Computed values

[DFT (r2SCAN)] Zr4GaSnN2 (P-6m2): density of states N(E) averaged over approximately E_F ± 0.2 eV = 0.432 states/eV per atom
[r2SCAN+rVV10] C12H14O2 (P-1): electron effective mass at 7° from the normal to the ac plane = 2.8 m0, conduction-band effective mass at 4° from the a axis = 8.1 m0, m_e* at 5° from the ab-plane normal = 14 m0
[DFT (r2SCAN)] ZrTa6C3S6 (C2/m): ε_2^inter(3 eV) = 9.3, ε_2^inter(5 eV) = 8.6
[r2SCAN+U+rVV10] HfVCl6 (P-31c): relative weight of four-phonon processes in the scattering of heat-conducting phonons at 300 K (r2SCAN+U Boltzmann transport) = 11.0 %, thermal-conductivity-weighted median phonon mean free path Λ_50 at 300 K (Boltzmann transport, r2SCAN with Hubbard U) = 21.5 nm
[r2SCAN+rVV10] lead(II) oxide (Imm2): electron mass parallel to the b-axis = 0.27 m0, electron effective mass along the a axis = 0.33 m0, effective mass of electrons along the crystallographic c axis = 0.48 m0
[hybrid DFT (HSE06)] CsRbTe3 (Cc), point defect Rb_i⁰, 30-atom cell: theoretical widest gap in the density of states around E_F = 0.922 eV, theoretical ε(lowest unoccupied) − ε(highest occupied) = 0.000 eV
[hybrid DFT (HSE06)] Pb2VO(PO4)2 (P21/c): highest V on-site moment magnitude within atom-centered spheres = 0.72 Bohr magnetons, highest O on-site moment magnitude within atom-centered spheres = 0.11 Bohr magnetons [observed: ordered moment = 0.68 μB (for V, at 1.5 K, by neutron diffraction, on a single crystal)]
[r2SCAN+rVV10 with HSE06 band edges] CsPrS2 (R-3m), Pr vacancy (remark: further charges may be stable): PL band width W(300 K) for electron capture by the -2 state = 0.40 eV
[DFT-PBEsol] Cr4N (Pm-3m): bulk elastic modulus = 297 GPa
[r2SCAN+rVV10] Ba2RhP (Amm2): solar absorptance of an opaque sample = 56 %, luminous transmittance T_lum for a 10 nm thin film = 31 %, hyperbolic spectral bandwidth Δ(ħω) = 0.00 eV, mean imaginary dielectric constant ε₂ due to interband transitions at wavelengths of 800 to 2500 nm = 10
[r2SCAN+rVV10 shifted to the HSE06 gap] NaIBr4 (C2/c): theoretical energy difference ΔE (absorption onset minus band gap) = 0.11 eV, direct absorption onset at α = 10 μm⁻¹ = 3.35 eV, direct-transition absorption coefficient α(589 nm) = 0.00 per μm, ideal solar conversion efficiency of a 0.5 micron thick PV cell without phonon-assisted absorption = 6.4 %
[hybrid DFT (HSE06)] RbKMoCl4Br2 (C2), +2.4% uniaxial strain along [001], other dimensions held: maximum site-projected spin moment = 1.531 Bohr magnetons
[r2SCAN+rVV10] PdAuF6 (P2_1/c): minimum palladium–fluorine bond distance d_min = 1.91 Å, minimum gold–fluorine bond distance d_min = 2.08 Å
[r2SCAN+rVV10 with HSE06 band edges] P63/mcm Y5Si3(10-10) on C2/m HgCdO2(100) (remark: this method failed a lab check: a barrier's change between two metals on one substrate): electron injection barrier = -0.348 eV, hole injection barrier = 2.20 eV
[DFT (r2SCAN)] Zr3Ni8Zn (R3m): minimum Ni–Ni interatomic distance = 2.38 Å, minimum nickel–zinc bond distance d_min = 2.70 Å, minimum zirconium–nickel bond distance d_min = 2.71 Å
[DFT (r2SCAN)] Gd3AuO6 (P-1): mean phonon frequency ⟨ω⟩ for Gd atoms = 135 cm-1, mean phonon frequency ⟨ω⟩ for Au atoms = 154 cm-1, mean phonon frequency ⟨ω⟩ for O atoms = 410 cm-1